Computed values

Task: estimate the r2SCAN with HSE06 band edges result for an Al substitutional on Mg in Bi$_{6}$MgO$_{16}$S$_{2}$ [C2] (in the growth that favours it most).
Answer: formation energy in the +1 charge state with the Fermi level at the valence band maximum -2.12 eV, formation energy in the 0 charge state with the Fermi level at the valence band maximum 1.67 eV and formation energy in the -1 charge state with the Fermi level at the valence band maximum 5.59 eV

Q: What does r2SCAN give for Bi on Ge's site next to P on Ge's site in diamond-cubic Ge [Fd-3m]?
A: The trap level E$_{t}$ − E$_{v}$ (0/+2) is 0.10 eV.

Q: What does r2SCAN+rVV10 give for Mn(SCN)$_{2}$ (manganese(II) thiocyanate) [C2/m]?
A: The V/N is 17.4 Å^3/atom.
As measured, it has a volume of 18.02 Å³/atom (2 K, diffraction).

Task: estimate the PBEsol result for Y$_{4}$N$_{2}$STe$_{2}$ [C2/m].
Answer: V/N 23.3 Å^3/atom

Q: What does r2SCAN give for CrBaTeO$_{6}$ [C2]?
A: The asymptotic Curie temperature is -18 K.

Q: What does r2SCAN+U give for CrDyTeO$_{6}$ [P-31c]?
A: The valence-band separation E$_{v1}$ − E$_{v2}$ within the VBM spin channel is 0.00 eV.

Task: estimate the Boltzmann equation in r2SCAN result for VW6O12 [R-3].
Answer: fractional contribution of intermode tunnelling to κ$_{ph}$ at room temperature from the phonon Boltzmann equation in r2SCAN 2.36 % and mean phonon Γ/ω at room temperature (r2SCAN BTE) 1.04 %

Q: What does r2SCAN give for Nb$_{2}$SiC [P6$_{3}$/mmc]?
A: The average Bader volume per Nb atom is 12.8 Å3, the average Bader volume per Si atom is 18.5 Å3 and the average Bader volume per C atom is 11.5 Å3.

Task: estimate the HSE06 with spin–orbit coupling result for electrons in Ruddlesden-Popper Ba2SnO4 [I4/mmm].
Answer: thermoelectric power at 600 K and a carrier density of 1e+18 cm⁻³ -459 μV K⁻¹, thermoelectric power at 600 K and a carrier density of 1e+19 cm⁻³ -265 μV K⁻¹ and thermoelectric power at 600 K and a carrier density of 1e+20 cm⁻³ -101 μV K⁻¹

Q: What does r2SCAN give for Ga$_{2}$Rh$_{2}$Y [I4/mmm]?
A: The nearest-neighbour Rh–Ga distance is 2.44 Å and the nearest-neighbour Y–Ga distance is 3.23 Å.

Task: estimate the AM05 result for Al$_{3}$Ni$_{2}$Co [P-3m1].
Answer: density of electronic states g(E) within roughly 0.2 eV on either side of the Fermi level 0.645 states/eV per atom

Q: What does r2SCAN give for the (102) surface plane of CrUC$_{2}$ [Pnma]?
A: The electron work function is 3.09 eV.

Q: What does r2SCAN+rVV10 give for Ba$_{2}$N$_{2}$Se [C2/c]?
A: The hole effective mass m$_{h}$* at 10° from [001] is 2.0 m_0, the hole eff. mass (b direction) is 2.4 m_0 and the effective mass of holes at 10° to the bc-plane normal is 14 m_0.

Q: What does r2SCAN+rVV10 with HSE06 band edges give for a Si substitutional on Al in AlZnSbTe [R3m] (in the growth that favours it most)?
A: The formation energy ΔE$_{f}$ with the Fermi level at the center of the bandgap is 1.06 eV.

Task: estimate the r2SCAN result for ZnCu$_{7}$Ca$_{2}$ [P-4m2].
Answer: V$_{zz}$(Ca) 1.11 ×10²¹ V/m², Ca-site field-gradient asymmetry parameter 0.22, absolute value of the nuclear quadrupole coupling constant of calcium 1.10 MHz, highest-frequency Ca NQR line 0.234 MHz, V$_{zz}$(Zn) 1.55 ×10²¹ V/m² and Zn-site field-gradient asymmetry parameter 0.00

Task: estimate the r2SCAN+rVV10 with HSE06 band edges result for monolayer MoS2 on Ti(0001) (remark: this method failed a lab check: a barrier's change between two contacts, against spectra).
Answer: Schottky barrier to the conduction band 0.815 eV and Schottky barrier to the valence band 1.263 eV

Q: What does r2SCAN give for Sn$_{3}$Ag$_{3}$Sc$_{2}$ [Pmmm]?
A: The shear elastic modulus is 32.3 GPa, the Young's modulus is 85.6 GPa, the Poisson's ratio is 0.32, the mass per unit volume is 7.73 g/cc, the bulk modulus (K) is 81.1 GPa and the Ranganathan–Ostoja-Starzewski anisotropy index is 0.31.

Q: What does MACE-MPA-0+D3(BJ) (machine-learned potential) give for C$_{10}$H$_{22}$Cl$_{4}$Se$_{2}$Sn [C2/c] (at 0.5 GPa)?
A: The V/N is 12.1 Å^3/atom.
As measured, C10H22Cl4Se2Sn (C2/c) at ambient pressure has a volume of 11.67 Å³/atom (120 K, diffraction).

Q: What does WC give for TcRbF$_{6}$ [Fm-3m]?
A: The lowest optical phonon frequency at Γ (imaginary shown as negative) is -44.83 cm-1.

Task: estimate the r2SCAN result for Ga$_{3}$Rh$_{2}$Ti$_{3}$ [P-62m].
Answer: density of states at the Fermi level 0.41 per eV per atom

Task: estimate the r2SCAN result for Cs3Rh2F9 [P63/mmc].
Answer: mean on-site force constant Φ$_{ii}$ of Cs 30 N/m, mean on-site force constant Φ$_{ii}$ of Rh 592 N/m and mean on-site force constant Φ$_{ii}$ of F 126 N/m

Task: estimate the HSE06 result for Fe$_{2}$(OH)$_{3}$Cl (ferrous hydroxychloride) [C2/m].
Answer: optical permittivity ε$_{opt}$ 2.99, optical refractive index 1.73, refractive index anisotropy (Δn) 0.037, below-bandgap Fresnel reflectance 0.071 and electronic polarizability α$_{e}$ 9.79 Å³ per formula unit

Task: estimate the the study of a defect (r2SCAN, against HSE06's band edges, with one trapped carrier's self-interaction removed) result for a Cl interstitial defect in ordered Mg$_{0.5}$Cd$_{0.5}$SiP$_{2}$ [I-4].
Answer: ΔE$_{f}$ of the defect at midgap under optimal growth conditions for its formation 3.49 eV and formation energy of the interstitial with the Fermi level at midgap, referenced to the pure element 1.07 eV

Q: What does r2SCAN shifted to the HSE06 gap give for Np2H4S [R-3m]?
A: The static refractive index n(0) is 2.76, the optical permittivity ε$_{opt}$ is 7.62, the real refractive index (589 nm) is 3.22, the birefringence Δn at long wavelengths is 0.180, the optical birefringence at 589 nm is 0.612 and the photon energy hν at the 1 per micron onset of direct absorption is 1.96 eV.

Q: What does r2SCAN with spin–orbit coupling give for BaSeF6 [R-3m]?
A: The band gap E$_{g}$ including spin-orbit coupling (r2SCAN) is 4.20 eV.

Q: What does r2SCAN+rVV10 give for BiCuOSe (bismuth copper oxyselenide) [P4/nmm]?
A: The total magnetic moment per atom is 0.00 μ_B/atom.

Q: What does r2SCAN+rVV10 give for C$_{42}$H$_{30}$N$_{2}$O$_{2}$ [P-1]?
A: The average Bader volume per C atom is 11.0 Å3, the average Bader volume per H atom is 6.0 Å3, the average Bader volume per O atom is 15.1 Å3 and the average Bader volume per N atom is 12.4 Å3.

Task: estimate the r2SCAN+rVV10 result for P4/mbm V$_{3}$B$_{2}$ (100) grown on Pnnm FeP$_{2}$ (001) (remark: this method failed a lab check: work of separation).
Answer: work of separation W$_{sep}$ 5.38 J m-2

Task: estimate the r2SCAN result for LiCm(CO$_{3}$)$_{2}$ [C2/c].
Answer: local magnetic moment on Cm 6.54 μ_B

Q: What does r2SCAN with HSE06 band edges give for a Sc substitutional on Mg in T2-Al$_{2}$MgC$_{2}$ [P-3m1] (in the growth that favours it most) (remark: further charges may be stable)?
A: The formation energy in the +1 charge state with the Fermi level at the valence band maximum is -0.66 eV, the formation energy in the 0 charge state with the Fermi level at the valence band maximum is 1.18 eV and the formation energy in the -1 charge state with the Fermi level at the valence band maximum is 4.12 eV.

Q: What does r2SCAN give for ordered Ga$_{0.75}$Al$_{0.25}$Sb$_{0.5}$P$_{0.5}$ [Cmm2]?
A: The lowest optical phonon frequency at Γ (imaginary shown as negative) is 70.96 cm-1, the isotropic average of the lattice thermal conductivity tensor at room temperature is 23.33 W m-1 K-1 and the average lattice thermal conductivity of the isotopically pure crystal at room temperature is 24.03 W m-1 K-1.

Task: estimate the r2SCAN+U result for KFeCrF6 [C2/c].
Answer: Curie temperature T$_{C}$ 7.9 K, MFA critical temperature T$_{c}$ 27 K, asymptotic Curie temperature 26 K and energy width of the spin-wave spectrum 8.2 meV